Compound & Symmetry & observed & Functional & Volume per atom [Å^3/atom] \\
\hline
HfTiGa2 & P4/mmm & - & DFT-PBE & 17.2 \\
Bi1 Sn1 Te1 & P-3m1 & - & DFT-r2SCAN & 32.9 \\
Ag2 P1 Se3 & R-3 & Ag2 P1 Se3 (P212121): volume = 22.54 Å³/atom (diffraction) & r2SCAN+D4 & 22.4 \\
Li5 Nb1 O9 Si2 & P1 & - & DFT-r2SCAN & 11.1 \\